First-principles data

| compound | symmetry | case | method | volume per atom [Å3/atom] | observed |
|---|---|---|---|---|---|
| YNiGe3 | Cmmm | - | PBEsol | 17.5 | - |
| In17Sn12 | I-43m | - | r²SCAN | 27.6 | - |
| monoclinic Al23Ni6Yb4 | C2/m | - | r²SCAN | 16.1 | volume = 16.36 Å³/atom (diffraction) |
| monoclinic FeNiPd2 | P2/m | under 4 GPa pressure | PET-OMat-S (machine-learned potential) | 12.8 | - |
| tetragonal IrScZn2 | I4/mmm | - | r²SCAN | 15.1 | - |
| hexagonal B4NbV | P6/mmm | - | r²SCAN | 8.5 | - |
| WSnS3Se | Imm2 | - | MACE-MPA-0 (machine-learned potential) | 23.0 | - |
| orthorhombic BaCu2Se2 | Fddd | - | r²SCAN | 22.7 | BaCu2Se2 (Pnma): volume = 21.75 Å³/atom (diffraction) |